Computed values

crystal & symmetry & case & observed & functional & result \\
\hline
Ti13Mn5Cu6O4 & R-3m & double counting: fixed, bands: pbesol, kelvin: 600 & - & PBEsol+DMFT at 600 K with a fixed double counting, paramagnetic & gap in the paramagnetic DMFT spectral function 0.0 eV; effective mass enhancement from dynamical mean-field theory 2.01; DMFT Sommerfeld coefficient C$_{el}$/T per formula unit 144.0 mJ/(mol K²); long-lived local magnetic moment (DMFT) 1.74 μB; DMFT instantaneous local magnetic moment 2.67 μB \\
ε-FeSi & P2$_1$3, #198 & double counting: fixed, bands: pbesol, kelvin: 600 & FeSi (P213): band gap 0.06 eV (electrical transport) & PBEsol+DMFT at 600 K with a fixed double counting, paramagnetic & gap in the paramagnetic DMFT spectral function 0.0 eV; DMFT long-time local moment along one axis in the paramagnetic state, maximum over sites 0.40 μB; max. local √⟨m_z²⟩ (DMFT) 1.66 μB \\
Li$_2$MgSb$_2$Te$_3$Ti$_3$ & R3m, #160 & - & - & r²SCAN+DMFT at 600 K with a fixed double counting, paramagnetic & gap in the paramagnetic DMFT spectral function 0.0 eV; max. local √⟨m_z²⟩ (DMFT) 1.78 μB; DMFT long-time local moment along one axis in the paramagnetic state, maximum over sites 0.94 μB \\
C$_5$Ta$_2$Ti$_4$ & C2/m, #12 & - & - & r²SCAN+DMFT at 600 K with a fixed double counting, paramagnetic & gap in the paramagnetic DMFT spectral function 0.0 eV; effective mass enhancement from dynamical mean-field theory 1.08; DMFT Sommerfeld coefficient C$_{el}$/T per formula unit 8.3 mJ/(mol K²); DMFT instantaneous local magnetic moment 1.508 μB; long-lived local magnetic moment (DMFT) 0.04 μB \\
Ni$_2$PdSc$_6$ & Immm, #71 & - & - & PBEsol+DMFT at 600 K with a fixed double counting, paramagnetic & gap in the paramagnetic DMFT spectral function 0.0 eV; effective mass enhancement from dynamical mean-field theory 1.02; DMFT Sommerfeld coefficient C$_{el}$/T per formula unit 19.6 mJ/(mol K²); max. local √⟨m_z²⟩ (DMFT) 1.00 μB; DMFT long-time local moment along one axis in the paramagnetic state, maximum over sites 0.04 μB \\
CCaCo & P4$_2$/mmc, #131 & double counting: fixed, bands: pbesol, kelvin: 600 & - & PBEsol+DMFT at 600 K with a fixed double counting, paramagnetic & gap in the paramagnetic DMFT spectral function 0.0 eV; DMFT long-time local moment along one axis in the paramagnetic state, maximum over sites 1.10 μB; max. local √⟨m_z²⟩ (DMFT) 1.59 μB \\
AlC$_5$Cr$_2$Ti$_4$ & P6$_3$/mmc, #194 & double counting: fixed, bands: r2scan, kelvin: 600 & - & r²SCAN+DMFT at 600 K with a fixed double counting, paramagnetic & gap in the paramagnetic DMFT spectral function 0.0 eV; DMFT long-time local moment along one axis in the paramagnetic state, maximum over sites 0.75 μB; max. local √⟨m_z²⟩ (DMFT) 2.05 μB \\
Zn2RhCo & I4/mmm, tetragonal & double counting: fixed, bands: r2scan, kelvin: 600 & - & r²SCAN+DMFT at 600 K with a fixed double counting, paramagnetic & gap in the paramagnetic DMFT spectral function 0.0 eV; DMFT long-time local moment along one axis in the paramagnetic state, maximum over sites 1.00 μB; max. local √⟨m_z²⟩ (DMFT) 1.53 μB \\